As₂O [Pmn2₁, #31]; r²SCAN+rVV10; min ω_opt(Γ) 83 cm-1; maximum zone-center phonon frequency with LO-TO splitting 733 cm-1
gallium arsenide, (110)-oriented surface, 12.2 Å thick layer; HSE06@PBE; theoretical E_gap 1.46 eV; vs experiment: bulk GaAs (zincblende, F-43m): band gap = 1.42 eV (300 K, spectroscopic ellipsometry)
ferroelectric sodium nitrite; HSE; theoretical E_gap 4.40 eV; vs experiment: optical gap = 3.14 eV (293 K)
As₄I₂Se₅ [R3̄m, #166]; r²SCAN+rVV10; volumetric mass density 5.49 g/cm^3; decomposition energy ΔE_d (compound minus competing phases) 42 meV per atom; cohesive energy 2.73 eV atom⁻¹